First-principles data

Sc2SbS (space group No. 187) by rSCAN => volume 22.0 Å³ per atom
Cu3MoCl9 (space group No. 9) by r2SCAN+rVV10 => volume 24.9 Å³ per atom
CsAuPaS3 (space group No. 63) by r2SCAN+rVV10 => volume 27.5 Å³ per atom
SrSn2Se3 (space group No. 164) by DFT-PBEsol => volume 27.9 Å³ per atom
1T-PdSe2, -1% uniaxial strain along [1-100] by WC => volume 19.7 Å³ per atom [observed: unstrained PdSe2 (Pbca): volume = 21.20 Å³/atom (diffraction)]
CdZn3Se3Te (space group No. 44) by PET-MAD-S 1.6+D3(BJ) (machine-learned potential) => volume 25.2 Å³ per atom
Ba2PuTaO6 (space group No. 225) by DFT (r2SCAN) => volume 15.9 Å³ per atom
NaCdIrH6 (space group No. 216) by vdW-DF2 => volume 10.2 Å³ per atom
Sc2CuSi2 (space group No. 12) by DFT (r2SCAN) => volume 16.5 Å³ per atom
CrIr3 (space group No. 221) by PET-OMat-S (machine-learned potential) => volume 13.9 Å³ per atom
La2CuGe (space group No. 225) by mBEEF => volume 25.0 Å³ per atom
YScMg2Pd4 (space group R-3m) by DFT (r2SCAN) => volume 17.9 Å³ per atom
Pt2CoNi2Al3 (space group No. 160) by MACE-MPA-0 (machine-learned potential) => volume 13.2 Å³ per atom
W2VSnS8 (space group Imm2), -0.75% biaxial strain in the (010) plane by r2SCAN+D3(BJ) => volume 18.8 Å³ per atom
MgAu2(SO4)4 (space group No. 43) by DFT (r2SCAN) => volume 13.7 Å³ per atom
VZnCd2Ga3 (space group No. 12) by DFT (r2SCAN) => volume 17.7 Å³ per atom